Calculations on ThCoGe (Pnma) with r2SCAN meta-GGA yield an average volume per atom of 19.2 Å3/atom.

With r2SCAN meta-GGA, we obtain for RbNaFe2O4 (P21) a density of 3.92 g cm⁻³, an E_compound − E_competing phases of 22 meV per atom and a cohesive energy of 4.58 eV atom⁻¹.

Calculations on Cs2Co2O5 (P-43m, cubic) with r2SCAN+U yield a density of 3.85 g cm⁻³ and an E_compound − E_competing phases of 163 meV per atom.

Calculations on LiNiVO4 (Imma, orthorhombic) with DFT (PBE) yield a maximum on-site magnetic moment of 1.47 μ_B, a net magnetization of 0.00 T and an E(lowest non-FM order) − E(FM) of -18 meV per magnetic atom.

With r2SCAN meta-GGA, we obtain for Hg3GeSeS4 (P1, triclinic) a density of 6.36 g cm⁻³, an E_compound − E_competing phases of 23 meV per atom and a cohesive energy of 2.46 eV atom⁻¹.

With r2SCAN meta-GGA, we obtain for Mg2AsN3 (Cc, monoclinic) a density of 3.86 g cm⁻³, an E_compound − E_competing phases of 29 meV per atom and a cohesive energy of 4.07 eV atom⁻¹.

Calculations on La2Pd3Ge5 (Ibam, orthorhombic) with a learned potential, quasi-harmonic to first order, on a structure that the potential relaxed and DFT didn't yield an α_L (directional avg., 300 K, ML potential) of 11.9 ppm/K, a thermodynamic Grüneisen parameter at room temperature computed with a machine-learned interatomic potential of 1.95, a thermal pressure coefficient at room temperature from a machine-learning potential of 4.04 MPa/K, an axial thermal expansivity along a at room temperature using a machine-learned force field of 7.5 ppm/K, a coefficient of thermal expansion in the b direction at room temperature calculated with a machine learning interatomic potential of 18.7 ppm/K and a MLIP-predicted c-axis CTE at room temperature of 9.5 ppm/K.

With rigid-ion Morse (force field), we obtain for MgZnO2 (Pmc21) an average volume per atom of 11.8 Å3/atom.

Calculations on Rb2TaNbO6 (R3m) with r2SCAN meta-GGA yield a net magnetization of 0.00 μB/atom.

Calculations on LaNiBN (P4/nmm, tetragonal) with DFT (PBEsol) yield a ρ(300 K) of 23.3 μΩ cm.

Experimentally, MgSb2O6 (P42/mnm) has an optical gap of 4.3 eV (powder, optical). Experimentally, MgSb2O6 (bystromite, P42/mnm) has a density of 5.7 g/cm³. With HSE06 hybrid DFT, we obtain for MgSb2O6 (P-31m) a calculated smallest direct gap of 4.47 eV, a density of 5.74 g cm⁻³ and an E_compound − E_competing phases of 66 meV per atom.

Calculations on In3AlAs4 (P-4m2, tetragonal) with GLLB-SC yield a calculated lowest direct band-gap energy E_dir of 0.703 eV.

With r2SCAN+rVV10, we obtain for CsMnCrTe2 (I-4m2) a density of 5.34 g cm⁻³, an E_compound − E_competing phases of 11 meV per atom and a cohesive energy of 3.38 eV atom⁻¹.

With AM05, we obtain for GeSi3 (P3m1, trigonal) (-0.8% biaxial strain in the (0001) plane) an average volume per atom of 20.5 Å3/atom.

With HSE06 hybrid DFT, we obtain for Li2AlRhS4 (P-3m1, trigonal) a calculated smallest direct gap of 2.59 eV.

With r2SCAN meta-GGA, we obtain for Mg11Hg4In3 (Fm-3m) a net magnetization of 0.00 μB/atom.